GGA-PBEsol run on CsCl-type RuSi (Pm-3m) finished: αV/3 (300 K) = 7.835 ×10⁻⁶ K⁻¹, heat-capacity-weighted average of the mode Grüneisen parameters at 300 K = 2.188, heat capacity at 300 K under constant pressure = 44.74 J/(mol K), S at 298.15 K = 46.58 J/(mol K)
GGA-PBEsol run on cubic SnTe finished: αV/3 (300 K) = 18.06 ×10⁻⁶ K⁻¹, heat-capacity-weighted average of the mode Grüneisen parameters at 300 K = 2.055, heat capacity at 300 K under constant pressure = 50.84 J/(mol K), S at 298.15 K = 99.70 J/(mol K) [lab value: linear thermal expansion coefficient 20.8 10⁻⁶/K (300 K), heat capacity 12.422 cal/(mol K) (298 K), standard entropy 101 J/(mol K) (298 K)]
PET-OMAD-S (machine-learned potential) run on CuAu-ordered GaInSb₂ finished: αV/3 (300 K) = 3.221 ×10⁻⁶ K⁻¹, heat-capacity-weighted average of the mode Grüneisen parameters at 300 K = 0.332, heat capacity at 300 K under constant pressure = 96.20 J/(mol K), S at 298.15 K = 167.36 J/(mol K)
GGA-PBEsol run on tetragonal Zn₂SO (P-4m2) finished: αV/3 (300 K) = 6.071 ×10⁻⁶ K⁻¹, heat-capacity-weighted average of the mode Grüneisen parameters at 300 K = 0.796, heat capacity at 300 K under constant pressure = 86.84 J/(mol K), S at 298.15 K = 106.16 J/(mol K)
PET-OMAD-S (machine-learned potential) run on rhombohedral Ga₃Sr₃Si₂GeH₃ (R3) finished: αV/3 (300 K) = 18.42 ×10⁻⁶ K⁻¹, heat-capacity-weighted average of the mode Grüneisen parameters at 300 K = 1.503, heat capacity at 300 K under constant pressure = 234.5 J/(mol K), S at 298.15 K = 326.4 J/(mol K)
GGA-PBE run on diamond cubic Si (Fd-3m) finished: αV/3 (300 K) = 2.926 ×10⁻⁶ K⁻¹, heat-capacity-weighted average of the mode Grüneisen parameters at 300 K = 0.480, heat capacity at 300 K under constant pressure = 20.08 J/(mol K), S at 298.15 K = 19.51 J/(mol K) [lab value: linear thermal expansion coefficient 2.6 10⁻⁶/K (substrate), Grüneisen parameter 0.466 (295 K, from compiled thermal expansion), heat capacity 19.9 J/(mol K) (300 K, listed as cv), standard entropy 4.497 cal/(mol K) (diamond, 298 K)]
GGA-PBEsol run on half-Heusler SnNiTi (F-43m) finished: αV/3 (300 K) = 8.467 ×10⁻⁶ K⁻¹, heat-capacity-weighted average of the mode Grüneisen parameters at 300 K = 1.553, heat capacity at 300 K under constant pressure = 69.81 J/(mol K), S at 298.15 K = 86.13 J/(mol K) [lab value: linear thermal expansion coefficient 10.3 10⁻⁶/K (cubic half-Heusler, 295 K, temperature-dependent powder X-ray diffraction)]
PET-OMAD-S (machine-learned potential) run on Ag (Fm-3m), at 6 GPa finished: αV/3 (300 K) = 12.49 ×10⁻⁶ K⁻¹, heat-capacity-weighted average of the mode Grüneisen parameters at 300 K = 2.046, heat capacity at 300 K under constant pressure = 24.64 J/(mol K), S at 298.15 K = 38.34 J/(mol K) [lab value: Ag (Fm-3m) at ambient pressure: linear thermal expansion coefficient 19 10⁻⁶/K (298 K), Grüneisen parameter 2.4 (300 K, nominal value); Ag (fcc, Fm-3m) at ambient pressure: heat capacity 6.095 cal/(mol K); Ag (native silver, Fm-3m) at ambient pressure: standard entropy 42.55 J/(mol K) (298 K)]